Simulation summary

SnH4 (C2/c), at 2 GPa / HSE06+D3 / unit-cell edge length a: 8.397 Å / b-axis length: 4.155 Å / lattice parameter c: 8.390 Å / density ρ: 3.292 g/cc / mean NN distance: 1.700 Å / shortest center-to-vertex distance in the H coordination polyhedron: 1.700 Å; vs observed: SnH4 (C2/c): a = 8.874, b = 4.547, c = 8.757 Å (5 K, neutron powder diffraction, on the paper's own axes)
Zr5Si3 on Si(111), with segregated Se / r2SCAN meta-GGA / interface energy E_int: 0.37 J/m²
monoclinic Sn₆In₂Ca (C2/m) / r2SCAN meta-GGA / ε2^inter(3 eV): 10 / ε2^inter(5 eV): 2.9
tetragonal GaInPd₁₄ (P4/mmm) / r2SCAN meta-GGA / DOS(EF): 1.03 per eV per atom
orthorhombic Pd₄Mg₄Y₃ (Immm) / r2SCAN meta-GGA / elastic shear modulus: 19.4 GPa / elastic modulus: 53.6 GPa / ν: 0.38 / density ρ: 5.65 g/cc / bulk modulus: 74.5 GPa / Ranganathan–Ostoja-Starzewski anisotropy index: 1.5
monoclinic Sn₂Cu₂Eu (C2/m) / MACE-MPA-0 (machine-learned potential) / wavenumber of the lowest-lying optical phonon at the Brillouin zone centre (negative if imaginary): 66.03 1/cm
monoclinic Y₂PrK₃Te₆ (C2/m) / r²SCAN+rVV10 / electron m* (∥ b): 0.43 m_0 / effective mass of electrons along the crystallographic a axis: 0.43 m_0 / effective mass of electrons along the ab-plane normal: 0.74 m_0
triclinic Dy₂CuS₂O₁₄Te₂ (P1̄) / r2SCAN meta-GGA / Pugh ratio (K/G): 1.64 / longitudinal wave velocity: 4.44 km s⁻¹ / transverse sound velocity: 2.57 km s⁻¹ / mean acoustic wave velocity: 2.86 km s⁻¹ / Debye temperature: 359 K / minimum phonon thermal conductivity: 0.95 W/(m·K)
Zr₃Ir/4H-SiC(0001̄) metal-semiconductor junction / r2SCAN meta-GGA / interface energy E_int: 0.63 J/m²
Fe4Si (I4/m) / r2SCAN meta-GGA / dNN(Fe–Fe): 2.44 Å / nearest-neighbour bond length d(Fe–Si): 2.44 Å
cubic SiGe(110)/cubic Ge(110) stack / r²SCAN+rVV10 / ideal work of separation: 2.87 J/m² / shortest film–substrate distance: 2.40 Å / interface dipole: 0.0213 eV
rhombohedral PuSm₃Rb₄S₈ (R3̄m) / r²SCAN+rVV10 / valence-band separation Ev1 − Ev2 within the VBM spin channel: 0.08 eV / absolute energy difference between the majority- and minority-spin VBMs: 1.43 eV
tetragonal Al₂PdHf (P4/mmm), on the lattice of HfPdGa2 / SevenNet-0 (machine-learned potential) (remark: without LO-TO splitting) / top zone-centre optical mode: 275 1/cm
tetragonal Ag₄Y₃ (I4/mmm) / r2SCAN meta-GGA / 4d-projected local density of states at the Fermi level per eV per yttrium atom: 0.69 / 4d-projected local density of states at the Fermi level per eV per silver atom: 0.025
monoclinic FeZrHf (C2/m) / r2SCAN meta-GGA / number of electrons in occupied 5d states per Hf atom: 3.0 / centroid of the occupied Hf 5d PDOS (EF = 0): -1.86 eV / number of electrons in occupied 4d states per Zr atom: 3.2 / centroid of the occupied Zr 4d PDOS (EF = 0): -1.70 eV / number of electrons in occupied 3d states per Fe atom: 6.9 / centroid of the occupied Fe 3d PDOS (EF = 0): -1.90 eV
tetragonal Ba₄As₂O(001)/tetragonal InGaP₂(001) [zincblende (100)] stack / r²SCAN+rVV10 / ideal work of separation: 1.07 J/m² / shortest film–substrate distance: 2.61 Å / interface dipole: -0.932 eV